DFT results

Formula & Symmetry & Case & Method & Remark & Result & measured \\
\hline
CoPt$_2$Ti & #139 & - & DFT-r2SCAN & - & ρλ along the worst axis 17.2 ×10⁻¹⁶ Ω m²; charge-current spin polarization P$_j$ 11 % & - \\
MgPd2Zn5 & Pbam & - & DFT-r2SCAN & - & ρλ along the worst axis 9.94 ×10⁻¹⁶ Ω m² & - \\
Ce$_2$La$_3$P$_6$Th & #12 & - & r²SCAN+rVV10 & - & density of states at the Fermi energy including spin-orbit interaction 0.48 per eV per atom & - \\
Cl$_8$Ga$_2$InK & #164 & - & DFT-HSE06 & - & theoretical E$_g$ 4.55 eV & - \\
Al$_2$EuNiZn & #107 & - & DFT-PBEsol & - & wavenumber of the lowest-lying optical phonon at the Brillouin zone centre (negative if imaginary) 107.5 cm-1 & - \\
HSeY & #187 & - & r²SCAN+rVV10 & - & formation enthalpy -1.69 eV atom⁻¹ & - \\
spinel CdSe$_4$Y$_2$ & - & at a temperature of 600 K & r²SCAN+rVV10 & - & 50% thermal conductivity accumulation frequency at 100 nm grain size 37 cm-1; 90% thermal conductivity accumulation frequency at 100 nm grain size 113 cm-1 & - \\
β-Ga1.5Al0.5O3/β-In0.25Al0.75GaO3 heterostructure, coherently strained to (−201)-oriented β-Ga1.5Al0.5O3 & - & - & a dielectric-dependent hybrid with spin–orbit coupling & - & conduction band step from the first layer to the second layer 0.157 eV; theoretical bandgap of the first layer 5.554 eV; theoretical bandgap of the second layer 5.602 eV & - \\
LuGe2 & Cmcm & - & DFT-r2SCAN & - & shear modulus 52 GPa; Young modulus 129 GPa & - \\
Pt$_2$SbSr$_2$ & #71 & - & r²SCAN+rVV10 & - & shear modulus 37.8 GPa; Young modulus 98.3 GPa; Poisson's ratio 0.30; mass density 9.33 g cm⁻³; bulk modulus B 80.8 GPa; elastic anisotropy index Aᵁ 0.51 & - \\
LaAl & Pbcm & - & DFT-r2SCAN & - & color coordinate L* 83; color coordinate a* -1; colour coordinate b* 0.00; C*$_{ab}$ 1 & - \\
CaMg2As2 & P-3m1 & Mg vacancy, in the growth that favours it most & r²SCAN with HSE06 band edges & - & formation energy (E$_F$ = E$_g$/2) 0.75 eV & - \\
GaPSiSr$_2$ & #11 & at a temperature of 300 K & r²SCAN+rVV10 & - & intragrain lattice thermal conductivity along a for a grain size of 100 nm 1.3 W/(m K); lattice thermal conductivity along the b axis within a single 100 nm grain 3.7 W/(m K); c-axis κ$_{ph}$ within one 100 nm crystallite 1.3 W/(m K) & - \\
AsBa$_2$InTe$_5$ & #36 & - & r²SCAN shifted to the HSE06 gap with spin–orbit coupling & - & theoretical absorption onset relative to the band gap 0.27 eV; E$_{onset}$ (direct absorption, α = 10/μm) 1.83 eV; direct absorption coefficient at 589 nm 19 per μm; photovoltaic efficiency limit of a 0.5 μm film from direct optical transitions 25.8 % & - \\
Co$_8$InZr$_3$ & #156 & iron atom occupying a cobalt lattice site (FeCo) (site 2 of 4), site fraction 1/24 & DFT-r2SCAN & - & substitutional energy 0.00 eV & - \\
Cu$_3$S$_8$Ta$_2$Tl$_3$ & #5 & copper-site vacancy (VCu), Wyckoff position 4c at (0.13, 0.25, 0.68) & DFT-HSE06 & - & (-1/0) charge transition level above the VBM 0.07 eV; (-1/0) charge transition level below the CBM 2.55 eV & - \\
dhcp Co & - & - & DFT-r2SCAN & - & average volume per atom 10.7 A^3/atom & Co (Fm-3m): volume = 11.17 Å³/atom (diffraction) \\
Pt$_3$Si$_4$Y$_2$Zn & #115 & - & DFT-r2SCAN & - & per-atom electron population of the occupied Y(4d) states 2.2; occupied Y 4d band centre relative to E$_F$ -2.90 eV; per-atom electron population of the occupied Pt(5d) states 9.0; occupied Pt 5d band centre relative to E$_F$ -4.67 eV; per-atom electron population of the occupied Zn(3d) states 9.9; occupied Zn 3d band centre relative to E$_F$ -7.87 eV & - \\
BiBr$_6$MgRb & #149 & - & DFT (LDA) & doubtful: it relaxed to a cell whose proportions differ from the given one's by over 8% & average electron effective mass 0.77 m₀ & - \\
Al$_4$Co$_5$ & #139 & - & PBEsol+DMFT & - & max. long-lived d moment (PM state) 0.391 μ_B; largest equal-time local magnetic moment of any d shell 1.424 μ_B; ratio of the quasiparticle effective mass to the band mass 1.680 & - \\
Sn2Te3 & P1 & - & DFT-r2SCAN & - & average volume per atom 34.6 A^3/atom & - \\
La3Pd7Au2 & R-3m & - & DFT-r2SCAN & - & mean interband ε″ (800–2500 nm) 40 & - \\
La$_2$Mn$_3$O$_9$Sr & #165 & - & r²SCAN+U & - & d$_{NN}$(Mn–O) 1.95 Å; d$_{NN}$(La–O) 2.48 Å; d$_{NN}$(Sr–O) 2.55 Å & - \\
GaN with a Nd$_{0.8}$Sc$_{0.2}$O$_{1.09}$N$_{0.27}$ overlayer & - & - & r²SCAN with hybrid band edges & a learned potential made the glass; this method failed a lab check: barrier for electrons; 4f levels left out & conduction band offset (barrier for electrons) 0.725 eV & - \\
B$_4$Co$_4$Ho & #137 & - & DFT-r2SCAN & metallic, and in good metals electrons carry most of the heat & Pugh ratio (K/G) 2.03; longitudinal sound velocity v$_L$ 6.78 km s⁻¹; transverse wave speed c$_T$ 3.70 km s⁻¹; average acoustic velocity 4.12 km s⁻¹; Debye temp. 579 K; glass limit of κ$_{lat}$ 1.8 W/(m K) & - \\
NiSiP2 & P-4m2 & +1% biaxial strain in the (001) plane, other dimensions held & PBEsol+DMFT & - & max. long-lived d moment (PM state) 0.092 μ_B; largest equal-time local magnetic moment of any d shell 1.025 μ_B; ratio of the quasiparticle effective mass to the band mass 1.247 & - \\
CNSc$_4$Sn$_2$ & #164 & - & DFT-r2SCAN & metallic, and in good metals electrons carry most of the heat & electron thermal conductivity k$_e$ at 300 K (WF law) 31 W/(m K); Pugh ratio (K/G) 1.46; longitudinal sound velocity v$_L$ 6.29 km s⁻¹; transverse wave speed c$_T$ 3.77 km s⁻¹; average acoustic velocity 4.17 km s⁻¹; Debye temp. 477 K; glass limit of κ$_{lat}$ 1.1 W/(m K) & - \\
Br$_4$Na$_2$Pt & #139 & - & r²SCAN+rVV10 & - & abs(C$_Q$) for Br 280 MHz; highest Br NQR frequency 140 MHz & - \\
CuIr$_2$Ni & #99 & - & DFT-r2SCAN & - & d ln μ/d ln V of the magnetic moment μ 13.6; bulk modulus B 235 GPa & - \\
Ga$_6$HfPt & #166 & - & DFT-r2SCAN & - & Hf-5d N(E$_F$) per eV per Hf atom 0.78; Pt-5d N(E$_F$) per eV per Pt atom 0.12; Ga-4s N(E$_F$) per eV per Ga atom 0.038; Ga-4p N(E$_F$) per eV per Ga atom 0.18 & - \\
Ge$_{10}$Pb$_3$S$_3$Te$_{10}$ & #146 & - & r²SCAN+rVV10 & - & formation enthalpy -0.15 eV atom⁻¹ & - \\
Cl$_6$CuHgNa$_2$ & #1 & - & r²SCAN+U+rVV10 & - & average volume per atom 23.7 A^3/atom & - \\